Measured properties

N2S3Cl (Pbca, 48 atoms per cell, diffraction) | lab-measured | unit cell volume 933.2 Å³
CsCdBr3 (RbNiCl3 type, P63/mmc, Z = 2, X-ray diffraction) | lab-measured | unit cell volume 343.8 Å³